Within r2SCAN, tetragonal AlGaIr4Sc2 (space group P4/mmm) is found to have an elastic shear modulus of 111 GPa, an elastic modulus of 285 GPa, a Poisson coefficient of 0.28, a crystal density of 13.3 g cm⁻³, a bulk modulus under hydrostatic loading of 212 GPa and a Ranganathan–Ostoja-Starzewski anisotropy index of 0.03. SrMgZnGa2 (space group I-4m2) was studied in PET-MAD-S 1.6 (machine-learned potential), where its lowest optical phonon frequency at Γ (imaginary shown as negative) equals 91.78 1/cm. Within r2SCAN, rhombohedral ZnFe4V3 (space group R-3m) is found to have a Curie temperature (Tc) of 1330 K, a mean-field critical temperature of 1880 K, a Weiss temperature of -2900 K and a bandwidth of spin-wave excitations of 859 meV. Within r2SCAN+rVV10, Ge4As2Te7 (0001) on SnSb2Te4 (0001) is found to have a work of interfacial separation of 0.389 J/m^2 and a smallest cross-interface atomic separation of 3.61 Å. Sc2TiTe4 (space group C2/m) was studied in r2SCAN+rVV10, where its effective electron mass at 4° to the c direction equals 0.52 m_0, its me*[010] equals 1.1 m_0 and its electron effective mass at 4° from the normal to the bc plane equals 1.3 m_0. triclinic C12H24MnN6O8 (space group P-1) was studied in r2SCAN+rVV10, where its volume magnetization μ0M equals 0.13 T. triclinic C12H24MnN10O8 (space group P-1) was studied in r2SCAN with spin–orbit coupling, where its μ₀M_spin equals 0.12 T. tetragonal HgTl2S4 (space group I-4) (wavelength: 940, thickness: 800, diameter: 10, bias: 2.8, gap: HSE06, bands: hse06) was studied in AMSET (on HSE06's bands), where its electron mobility (μe) in the PD equals 234.7 cm²/Vs and its μp in the photodiode equals 20.8 cm²/Vs. hexagonal SnMn3 (space group P63/mmc) was studied in PBEsol, where its isotropic shear modulus equals 65.3 GPa, its E (polycrystalline average) equals 173 GPa, its isotropic transverse contraction ratio equals 0.327, its elastic tensor component C11 equals 293 GPa, its elastic tensor component C12 equals 120 GPa and its elastic tensor component C13 equals 89.8 GPa. In the lab, SnMn3 (P63/mmc) shows a C13 of 18.1 GPa (hexagonal kagome, antiferromagnetic, single crystal, 300 K, resonant ultrasound spectroscopy). Within r2SCAN, MnP-type tungsten monophosphide (space group Pnma) ((010) in-plane biaxial strain of -2%) is found to have a lowest optical phonon frequency at Γ (imaginary shown as negative) of 134.4 1/cm. cubic Mn3BaSe4 (space group P-43m) was studied in r2SCAN, where its theoretical lowest direct bandgap equals 2.18 eV. triclinic C7H14Ag2N4S2 (space group P-1) was studied in r2SCAN+rVV10, where its me* equals 5.40 m_0.